Compound; Space group; System; Theory; Volume [Å³ per atom]; experimental value
AuZn3; P63/mmc, no. 194; -; r2SCAN; 16; AuZn3 (Pm-3n): volume 15.43 Å³/atom (diffraction)
LiDyZrS4; Imma, no. 74; -; r2SCAN; 23; -
Y2Ni3PtGe4; P-4m2, no. 115; -; r2SCAN; 16; -
ZrO(NO3)2; C2/c; -; r²SCAN+rVV10; 13; -
Ca4IrCu; C2/c, no. 15; -; r2SCAN; 28; -
Ir3Ga2Al; P4/mmm; -; HSE06; 14; -
LiRh; P-6m2; -; HISS; 13; -
yuanjiangite (AuSn); -; under uniaxial strain of -0.5% in the [11-20] direction; PET-OMat-S (machine-learned potential); 24; unstrained AuSn (P63/mmc): volume 22.35 Å³/atom (diffraction)
Sr2AlO3H; I4mm, no. 107; (110) plane strained biaxially by -1.5%; SevenNet-0 (machine-learned potential); 13; -
Ti5Ge0.75Ga2.25; P63/mcm; random alloy; r2SCAN; 16; -
AgCu2CoF8; C2, no. 5; -; r²SCAN+U+rVV10; 12; -
W2InSi3; P4mm, no. 99; -; PET-OMat-S (machine-learned potential); 15; -
V2AgCu; P4mm, no. 99; -; AM05; 14; -
La4Fe3C5; C2/m, no. 12; -; r2SCAN; 18; -
La2InSn2; P4/mbm, no. 127; -; r2SCAN; 31; -
ScIn7; P4/mmm, no. 123; -; r2SCAN; 25; -